Calculated properties

[MACE-MPA-0 (machine-learned potential)] IrNi4Zn5 (P4/mmm) (remark: without LO-TO splitting): highest Γ-point phonon frequency = 212 1/cm
[r²SCAN+rVV10] C12H8CuN2O4 (Cc): average net Bader charge per N atom = -1.31 e, average net Bader charge per H atom = 0.11 e, average net Bader charge per Cu atom = 1.20 e, average net Bader charge per C atom = 0.46 e, average net Bader charge per O atom = -1.24 e
[rev-vdW-DF2] ICl3 (P-1), P = 1 GPa: average volume per atom = 27.8 Å3/atom [experiment: ICl3 (P-1) at ambient pressure: volume 30.47 Å³/atom (diffraction)]
[PET-OMat-S (machine-learned potential)] Cs2PbHfSe4 (P2/m): ΔHf = -1.11 eV per atom
[r2SCAN] C18H10F2N2Te4 (P-1) (remark: doubtful: it includes the strain energy of another functional's geometry): ΔHf = -0.05 eV per atom
[r²SCAN+rVV10] C9H10AgNO3 (P21): shear modulus = 6.8 GPa, elastic modulus = 18.4 GPa, Poisson ratio (ν) = 0.34, calculated density = 2.12 g/cm³, B = 15.1 GPa, universal anisotropic index = 4.8
[r²SCAN+rVV10] C10H15Cl2CrO (P-1): ΔHf = -0.30 eV per atom
[r2SCAN] Zr3Ti2Sn3 (P63/mcm): volume-normalized absorption cross section of a small nanosphere in water (400–700 nm) = 15 μm²/μm³, volume-normalized absorption cross section of a small nanosphere in water (700–1350 nm) = 4.3 μm²/μm³
[HSE06 + SOC] In0.625Al0.375As/Al0.25Ga0.75As0.0625Sb0.9375 interface on a (001) InP substrate: conduction band offset (second layer relative to the first layer) = 0.579 eV, valence band offset (first layer relative to the second layer) = -0.870 eV, calculated band gap of the first layer = 1.15 eV, calculated band gap of the second layer = 0.857 eV
[r²SCAN with HSE06 band edges] Zn4SeS3 (P-43m), S_Se center, under the most favorable growth conditions for the defect: defect formation enthalpy with the Fermi energy at midgap = -0.05 eV
[r2SCAN] Co4InSe8 (F-43m): bulk modulus B = 68 GPa
[r²SCAN+rVV10] TlBa6I5 (C2/m): average net Bader charge per Tl atom = -2.28 e, average net Bader charge per Ba atom = 1.21 e, average net Bader charge per I atom = -0.99 e
[r²SCAN shifted to the HSE06 gap] CaAgScF6 (P42nm): static refractive index n(0) = 1.50, electronic part of the relative permittivity (εel) = 2.24, real refractive index (589 nm) = 1.51, Δn (long-wavelength limit) = 0.021, birefringence at a wavelength of 589 nm = 0.021, constringence = 69
[r²SCAN with the coupling to phonons] Rb2Na2Se (R-3m): r2SCAN Sommerfeld coefficient = 5.41 mJ/(mol K²)
[r2SCAN] β-Si3N4: effective longitudinal optical phonon frequency = 122 meV
[r²SCAN+rVV10 with HSE06 band edges] t-ZrO2 (100)/tetragonal CuAlS2 (110) stack: valence band offset (film relative to the substrate) = -3.46 eV, conduction band offset (film relative to the substrate) = -0.90 eV
[r2SCAN] Li6Zn3N4 (P-3m1), elements: metals: energy cost of the most favourable interchange of two atoms of different species = 0.37 eV
[r2SCAN] MgTeO4 (P2/c) (remark: without LO-TO splitting): highest Γ-point phonon frequency = 821 1/cm
[LDA (VWN)] YRu3AlSn (P6/mmm) (remark: doubtful: it includes the strain energy of another functional's geometry): energy relative to the P-6m2 ordering = 1.092 meV/atom
[HSE06 + SOC] RbSb2 (C2/m), holes in the valence band: thermopower at 300 K for a doping level of 1e+18 cm⁻³ = 442 μV/K, thermopower at 300 K for a doping level of 1e+19 cm⁻³ = 249 μV/K, thermopower at 300 K for a doping level of 1e+20 cm⁻³ = 91 μV/K, thermopower at 300 K for a doping level of 1e+21 cm⁻³ = 24 μV/K
[r²SCAN+U] Ba2CoTiO6 (C2/m): second-order elastic constant C11 = 231 GPa, second-order elastic constant C12 = 79.9 GPa, second-order elastic constant C13 = 70.0 GPa, second-order elastic constant C22 = 205 GPa, second-order elastic constant C23 = 58.6 GPa, second-order elastic constant C33 = 256 GPa
[r²SCAN+U+rVV10] (H3O)Fe2O(AsF5)(AsF6)3F2 (P21/m): maximum magnetic moment on an individual atom = 3.77 Bohr magnetons, saturation magnetisation μ_0M_s = 0.00 T, FM stabilisation energy against the most favourable competing order = -218.7 meV per magnetic atom
[LDA] Mo3CAs (Cmcm), under biaxial strain of +1.5% in the (001) plane: electronic DOS in a window of about ±0.2 eV centered on the Fermi energy = 0.781 states/eV per atom
[r2SCAN] GdCoC2 (Amm2): occupation n_5d per Gd atom = 2.0, DOS-weighted average of E − EF over occupied Gd 5d states = -3.82 eV, occupation n_4f per Gd atom = 7.1, DOS-weighted average of E − EF over occupied Gd 4f states = -4.85 eV, occupation n_3d per Co atom = 7.8, DOS-weighted average of E − EF over occupied Co 3d states = -1.80 eV
[MACE-MPA-0 (machine-learned potential)] Sc2NiGa (P4/mmm): polycrystalline shear modulus in the Voigt-Reuss-Hill approximation = 41.96 GPa, Hill Young's modulus EH = 108.0 GPa, second-order elastic constant C11 = 130.8 GPa, second-order elastic constant C12 = 64.07 GPa, second-order elastic constant C13 = 64.21 GPa, second-order elastic constant C33 = 113.1 GPa
[r2SCAN] AgCuGa2O4 (P-6m2): wavenumber ν̃ of the most intense IR line = 372 1/cm, intensity of the strongest IR band = 2002 km/mol, combined IR intensity of all vibrational modes = 4382 km/mol, highest LO frequency of the IR-active modes = 758 1/cm
[r²SCAN shifted to the HSE06 gap + SOC] CsICl3 (I4/mmm): static refractive index n(0) = 2.27, electronic part of the relative permittivity (εel) = 5.16, real refractive index (589 nm) = 3.29, Δn (long-wavelength limit) = 0.405, birefringence at a wavelength of 589 nm = 1.568, direct absorption onset at α = 1 μm⁻¹ = 2.02 eV
[r2SCAN] BaCu6Sn2 (P4/mmm): ΔHf = -0.10 eV per atom
[r²SCAN+rVV10] Ag2HgSnTe2Se2 (Fmm2), (010) surface, ending in HgSnSe2 over Ag2Te2: electron work function = 5.34 eV
[r2SCAN] MoCo8 (I4/mmm): interband part of Im ε(ω) at a photon energy of 0.5 eV = 83, interband part of Im ε(ω) at a photon energy of 0.75 eV = 61, interband part of Im ε(ω) at a photon energy of 1 eV = 43, interband part of Im ε(ω) at a photon energy of 1.25 eV = 39, interband part of Im ε(ω) at a photon energy of 1.5 eV = 41, interband part of Im ε(ω) at a photon energy of 2 eV = 33
[r²SCAN+rVV10] C8H20Cu3N2O14P4 (P-1): mean on-site force constant Φii of N = 894 N/m, mean on-site force constant Φii of H = 232 N/m, mean on-site force constant Φii of Cu = 229 N/m, mean on-site force constant Φii of C = 779 N/m, mean on-site force constant Φii of P = 933 N/m, mean on-site force constant Φii of O = 356 N/m
[r2SCAN] Mg3Pt5 (Cmmm): spectral width of the indefinite-permittivity range = 0.00 eV, mean interband ε″ (800–2500 nm) = 45